r²SCAN+rVV10 run on Ac (111) [Fm-3m] grown on BeSiN2 (010) [Pna21] (remark: this method failed a lab check: work of separation) finished: work of separation = 2.31 J/m2
r²SCAN+rVV10 shifted to the HSE06 gap run on Tl2PuSbSe4 in P2/m finished: calculated blueshift of the absorption onset from the bandgap = 0.31 eV, direct absorption edge (α = 10 μm⁻¹) = 1.90 eV, 589 nm absorption coefficient due to k-conserving transitions = 17 per μm, η_max of an ideal 0.5 μm thick solar cell (direct transitions only) = 24.6 %
LDA (VWN) run on HfPd2In in P4/mmm finished: density of states within about 0.2 eV of the Fermi energy = 0.519 states/eV per atom, mean carrier speed at the Fermi energy = 4.072 10⁵ m/s
r²SCAN+rVV10 with HSE06 band edges run on AgBr (100) [Fm-3m]/BaZrO3 (100) [Pm-3m] finished: Ev(AgBr) - Ev(BaZrO3) = 1.92 eV, Ec(AgBr) - Ec(BaZrO3) = -0.819 eV
PBEsol + SOC run on CaIr2Ge2 in I4/mmm finished: Tc (μ* = 0.10) = 0.00 K, Tc (μ* = 0.16) = 0.00 K
r²SCAN run on BaCaIr2Ge6 in Amm2, pressure: 3 GPa (remark: without LO-TO splitting) finished: ω_max(Γ) = 258 cm⁻¹
r²SCAN run on Hf3Pt4Sb4 in P-43m finished: bulk modulus B = 125 GPa
r²SCAN run on Rb2PtF6 in P-3m1 finished: shear modulus = 15.0 GPa, Young modulus = 38.5 GPa, transverse contraction ratio = 0.28, theoretical density = 5.45 g/cc, bulk modulus B = 29.1 GPa, universal anisotropy = 0.27
r²SCAN run on CuSF in P-1 finished: C44 = 37.2 GPa, C55 = 23.6 GPa, C66 = 24.4 GPa, C14 = 6.9 GPa, C15 = -12.5 GPa, C16 = 1.8 GPa
PBEsol run on TaIrRhAl in I-4m2 finished: wavenumber of the lowest-lying optical phonon at the Brillouin zone centre (negative if imaginary) = 123.8 cm⁻¹, 300 K lattice-scattering resistivity in the basal plane = 53.19 μΩ·cm, phonon resistivity ρph parallel to c at T = 300 K = 16.84 μΩ·cm, electron-phonon coupling constant λ = 0.292, mean free path of electrons at 300 K = 8.382 nm
r²SCAN run on In2Al5Sb6As in R3m, -3% biaxial strain in the (0001) plane finished: average volume per atom = 28.8 Å³ per atom
r²SCAN with hybrid band edges run on amorphous Ta0.6Ge0.4O1.67N0.42 on 4H-SiC (remark: a learned potential made the glass) finished: valence band offset (hole barrier) = 1.56 eV
r²SCAN+DMFT at 600 K with U = 3 eV and J = 0.4 eV run on Ta2TcO7 in I-4m2, u: 3.0, j: 0.4, double counting: following, bands: r2scan, kelvin: 600 finished: magnetic-ion PDOS normalized to the total DOS at the poorer DMFT gap edge (0 when the gap is absent or determined by a wide band) = 0.00 %
rev-vdW-DF2 run on WOCl4 in I4 finished: calculated electronic band gap = 1.83 eV
r²SCAN run on Zr4InSbN2 in P-6m2 finished: ρλ along the worst axis = 43.2 ×10⁻¹⁶ Ω m²
r²SCAN run on Mg6AuGa in I4/mmm (remark: metallic, and in good metals electrons carry most of the heat) finished: bulk modulus divided by modulus of rigidity = 2.90, speed of sound (longitudinal) = 4.15 km/s, speed of sound (transverse waves) = 2.02 km/s, Debye velocity = 2.27 km/s, ΘD = 249 K, minimum lattice contribution to the thermal conductivity = 0.62 W m⁻¹ K⁻¹
r²SCAN run on Zn3GaCr8S16 in R3m finished: Zn root mean square displacement (1D RMSD) at 0 K = 0.045 Å, Ga root mean square displacement (1D RMSD) at 0 K = 0.041 Å, Cr root mean square displacement (1D RMSD) at 0 K = 0.041 Å, S root mean square displacement (1D RMSD) at 0 K = 0.047 Å
r²SCAN run on Sr2C3 in Fdd2 finished: average LO phonon energy = 49 meV
r²SCAN+rVV10 run on RbZr2Se6 in Immm finished: imaginary part of the interband dielectric function at 0.5 eV = 0.00, imaginary part of the interband dielectric function at 0.75 eV = 0.14, imaginary part of the interband dielectric function at 1 eV = 0.31, imaginary part of the interband dielectric function at 1.25 eV = 0.79, imaginary part of the interband dielectric function at 1.5 eV = 1.8, imaginary part of the interband dielectric function at 2 eV = 3.6
r²SCAN run on ZrSnO4 in Cmmm, evaluated at temperature T = 300 K finished: cutoff frequency for 50% of the phonon heat transport = 94 cm⁻¹, cutoff frequency for 90% of the phonon heat transport = 239 cm⁻¹
r²SCAN+D3(BJ) run on laitakarite (Bi4Se3) in R-3m, +1.2% uniaxial strain along [0001] finished: lattice constant a = 4.256 Å, unit-cell edge length c = 41.28 Å, theoretical density = 8.252 g/cc, average nearest-neighbor distance ⟨dNN⟩ = 2.945 Å, minimum first-shell distance around Bi = 2.882 Å, longest Bi bond length in the first coordination shell = 3.086 Å [experiment: unstrained Bi4Se3 (hexagonal axes, R-3m): a = 4.27, c = 40 Å (single crystal, X-ray diffraction)]
r²SCAN+rVV10 run on Pnma CsPbBr3(010) on C2/c Ba2ZnO3(001) finished: work of separation = 1.13 J/m2, shortest nearest-neighbor distance across the interface = 2.18 Å, interface dipole = 2.43 eV
r²SCAN+rVV10 run on CoTaTe4 in Pmn21 finished: shear modulus = 21.5 GPa, Young modulus = 54.1 GPa, transverse contraction ratio = 0.26, theoretical density = 8.14 g/cc, bulk modulus B = 31.9 GPa, universal anisotropy = 2.7
r²SCAN+SOC run on Nb3Ru in P4/mmm, neutral V_Ru, 32-atom supercell finished: density of states within about 0.4 eV of the Fermi energy = 0.674 states/eV per atom
r²SCAN, from the optical spectrum run on Li2PdIn in F-43m finished: ħω_p (Drude) = 7.39 eV
r²SCAN run on alpha-Th2Fe7 finished: enthalpy of formation = 0.04 eV/atom
r²SCAN run on Ca2PbO4 in Pbam, evaluated at temperature T = 600 K finished: grain-interior phonon thermal conductivity parallel to a at 100 nm grain size = 2.3 W m⁻¹ K⁻¹, lattice thermal conductivity along the b axis within a single 100 nm grain = 2.4 W m⁻¹ K⁻¹, lattice thermal conductivity along the c axis within a single 100 nm grain = 4.3 W m⁻¹ K⁻¹
r²SCAN run on In2Ga3Sb3As2 in R3m finished: theoretical density = 5.501 g/cc, average nearest-neighbor distance ⟨dNN⟩ = 2.605 Å, lattice constant a = 4.331 Å, unit-cell edge length c = 53.18 Å, average nearest-neighbor distance at the 4-coordinate Sb site = 2.692 Å
r²SCAN + SOC run on SiO2 in C2221, electrons finished: thermoelectric power at 600 K and a carrier density of 1e+18 cm⁻³ = -507 uV/K, thermoelectric power at 600 K and a carrier density of 1e+19 cm⁻³ = -311 uV/K, thermoelectric power at 600 K and a carrier density of 1e+20 cm⁻³ = -133 uV/K
r²SCAN run on MgHf4N5 in I4/m finished: DOS(EF) (with SOC) = 0.19 per eV per atom, spin-orbit-corrected cohesive energy E_coh = 6.80 eV/atom
revTPSS run on natalyite (NaVSi2O6) finished: lattice constant a = 9.745 Å, length of lattice vector b = 8.739 Å, unit-cell edge length c = 5.310 Å, angle β between lattice vectors a and c = 106.80 ° [experiment: a = 9.634, b = 8.741, c = 5.296 Å (on the paper's own axes)]
HSE06 run on C18H15NO5 in Cc finished: calculated electronic band gap = 4.12 eV